[measured] LuS (Fm-3m, Z = 4, diffraction): cell volume V = 154 Å³
[measured] Tb2CoGa8 (tetragonal Ho2CoGa8 type, P4/mmm, 11 atoms per cell, powder XRD): cell volume V = 199 Å³
[measured] KC4O2N2H3S (P2/c, 52 atoms per cell, 296 K, diffraction): cell volume V = 627 Å³
[measured] Po (simple cubic, Pm-3m, 1 atom, 263 K): cell volume V = 37 Å³